| formula | symmetry | case | functional | remark | result | expt. |
|---|---|---|---|---|---|---|
| Tb2FeGa8 | P4/mmm | - | DFT (r2SCAN) | - | states at the Fermi level per eV per atom of its element (Tb 5d) 0.34; states at the Fermi level per eV per atom of its element (Fe 3d) 0.87; states at the Fermi level per eV per atom of its element (Ga 4s) 0.059; states at the Fermi level per eV per atom of its element (Ga 4p) 0.18 | - |
| PSe2 | P-3m1 | spin-orbit: if heavy | r²SCAN with the coupling to phonons | - | Sommerfeld coefficient γ in r2SCAN, with any correction for spin-orbit coupling 4.81 mJ/(mol K²) | - |
| Nb2Ti2MoWCo2 | P4mm | 1 + 1 superlattice | DFT (PBEsol) | - | volume 15 Å³ per atom | - |
| orthorhombic Ni14CuZn | Amm2, orthorhombic | - | DFT (r2SCAN) | - | net magnetic moment 0.6 μB per atom | - |
| cubic BaF2(110)/monoclinic AlNbO4(110) stack | - | - | r²SCAN+rVV10 with HSE06 band edges | - | valence offset (film less substrate) -2.38 eV; conduction offset (film less substrate) 1.34 eV | - |
| triclinic VWO4 | P-1, triclinic | - | r²SCAN+U shifted to the HSE06 gap | - | calculated onset above band gap 0.14 eV; onset of direct absorption at 10 per μm 1.83 eV; direct absorption at 589 nm 8.3 per μm; efficiency of an ideal solar cell 0.5 μm thick by direct absorption 29.7 % | - |
| monoclinic CsCdInTe3 | C2/c, monoclinic | - | vdW-DF3-opt2 | - | volume 40 Å³ per atom | volume 39.58 Å³/atom (293 K, diffraction) |
| CdZnSe2 | Pnma | - | r²SCAN+rVV10 | - | energy above hull 85 meV/atom; cohesive energy 2.80 eV/atom; density 5.74 g/cm³ | - |
| Hf2SnSb3 | P-4m2 | - | r²SCAN+rVV10, with independent particles | - | film's extinction coefficient k at 193 nm 2.78; film's refractive index n at 193 nm 1.19 | - |
| CoIrPt6 | I4/mmm | - | DFT (r2SCAN) | - | formation energy -0.1 eV per atom | - |
| tetragonal CrNi14Cu | P4/mmm, tetragonal | neutral Cr antisite on the Ni site (site 1 of 5), supercell size: 32 atoms | DFT (r2SCAN) | - | density of states within about 0.4 eV of the Fermi level 1.175 states/eV per atom; spin polarisation near the Fermi level -28.87 %; net spin moment of the cell 22.7 μB; largest spin moment on one atom 2.549 μB | - |
| monoclinic Ag2SbF8 | C2/m, monoclinic | - | r²SCAN+rVV10 | - | formation energy -2.0 eV per atom | - |
| orthorhombic Ca4GaSb | Pnma, orthorhombic | - | DFT (r2SCAN) | - | electron mass (along b) 0.13 m_e; electron mass (along c) 0.54 m_e; electron mass (along a) 0.70 m_e | - |
| Y2ZnS4 | Pnma | Zn vacancy | hybrid DFT (HSE06) | - | transition level below conduction band (+4/+2) 3.16 eV; transition level above valence band (+2/0) 0.86 eV; transition level below conduction band (+2/0) 2.52 eV; transition level above valence band (0/-2) 1.01 eV; transition level below conduction band (0/-2) 2.37 eV | - |
| Mo(110)/TiO2-ended cubic perovskite-structured BaTiO3(001) interface | - | - | r²SCAN+rVV10 | this method failed a lab check: a work of adhesion's change between two substrates | work of separation 2.36 J/m²; work of adhesion (at most twice the metal's surface energy) 2.36 J/m²; contact angle 108 degrees | - |
| orthorhombic TaRhGe | Pnma, orthorhombic | - | DFT (r2SCAN) | - | reflectance (450 nm) 49 %; reflectance (550 nm) 54 %; reflectance (633 nm) 54 %; reflectance (650 nm) 55 % | - |